Compound & Symmetry & Case & Theory & Theoretical VBM–CBM gap [eV] & measured \\
\hline
Sr3Ge2As4 & C2/c, monoclinic & - & HSE06 hybrid DFT & 1.36 & - \\
LaFe2P2 & I4/mmm, tetragonal & spin polarization neglected & r2SCAN meta-GGA & 0.00 & LaFe2P2 (I4/mmm): band gap 0 eV (a metal, no gap) \\
BeVO2(AsO4) & P1, triclinic & - & HSE06 hybrid DFT & 3.01 & - \\
CaCuP & P63/mmc, hexagonal & - & HSE06 hybrid DFT & 0.42 & CaCuP (hexagonal, planar Cu-P sheets, P63/mmc): optical gap 2.5 eV (film, optical transmission and reflection) \\
wurtzite zinc sulfide & - & - & PBEsol+D3 & 2.16 & band gap 3.91 eV (2H, 2 K, gap at Gamma) \\
ordered In0.5Ga0.5P0.5As0.5 & R3m, rhombohedral & - & DFT (PBE) & 0.16 & - \\
CuSbTeSe & P3m1 & - & HSE06+D3 & 1.06 & - \\
MgCd2TeO6 & R3, rhombohedral & - & G0W0 with spin-orbit coupling & 3.78 & - \\
rock-salt calcium telluride & Fm-3m, cubic & - & r2SCAN meta-GGA & 1.96 & optical gap 4.1 eV \\
BaCu4Se3 & Cmcm, orthorhombic & - & HSE06 hybrid DFT & 1.14 & - \\
C15 HfW2 & - & under uniaxial strain of +1% in the [111] direction & optB88-vdW & 0.00 & - \\
CuAlP4 & P41, tetragonal & - & HSE06 hybrid DFT & 1.60 & - \\
LiMnP & P42/mmc & - & r²SCAN+rVV10 & 1.16 & - \\
boron nitride & F-43m, cubic & under uniaxial strain of -2.4% in the [110] direction & GW (G0W0@PBE) & 5.82 & unstrained BN (cubic, F-43m): band gap 6.0 eV (uncertainty 0.5 eV, X-ray emission spectra) \\
InGa2N3 & P3m1, trigonal & - & DFT (PBEsol) & 0.43 & - \\
copper titanate & Cc, monoclinic & - & r²SCANh & 2.38 & - \\
Cs4HgTeF4 & P-1, triclinic & - & rev-vdW-DF2 & 2.29 & - \\
KPdGe & C2/m & - & r²SCAN+rVV10 & 0.00 & - \\
K2AgCl3F2 & P4/mmm, tetragonal & - & r2SCAN meta-GGA & 0.74 & - \\
cubic spinel CdV2O4 & - & - & DFT (PBE) & 0.09 & - \\
Ti2NiP2 & P21/m & - & DFT (PBEsol) & 0.00 & - \\
rosiaite-type calcium metaantimonate & - & - & HSE06 hybrid DFT & 4.82 & band gap 3.6 eV (layered structure) \\
TlTaS3 & Pnma & - & HSE06 hybrid DFT & 0.92 & band gap 0.78 eV (chain structure of edge-sharing double octahedra, powder, optical measurement) \\
ordered V3Sn0.5Ge0.5 & P-6m2, hexagonal & - & DFT (PBE) & 0.00 & - \\
LiCuPaO4 & Imma & - & HSE06 hybrid DFT & 3.37 & - \\
KSiBO4 & P-6, hexagonal & - & r2SCAN meta-GGA & 5.79 & - \\
LiAg3O2 & Ibam, orthorhombic & - & HSE06 hybrid DFT & 1.86 & - \\
ordered KCl0.75Br0.25 & Pmmm, orthorhombic & +2.4% biaxial (010) strain at constant perpendicular cell length & HSE06@PBE & 5.86 & - \\
copper indium diselenide & P41212, tetragonal & - & r2SCAN meta-GGA & 0.05 & CuInSe2 (chalcopyrite, I-42d): band gap 1.02 eV \\
Fe(OH)3 & R-3 & - & HSE06 hybrid DFT & 4.07 & - \\
Be4OF6 & P63mc & - & r²SCAN+rVV10 & 9.13 & - \\
cubic rubidium sulfide & - & external pressure of 6 GPa & r²SCAN+rVV10 & 2.69 & - \\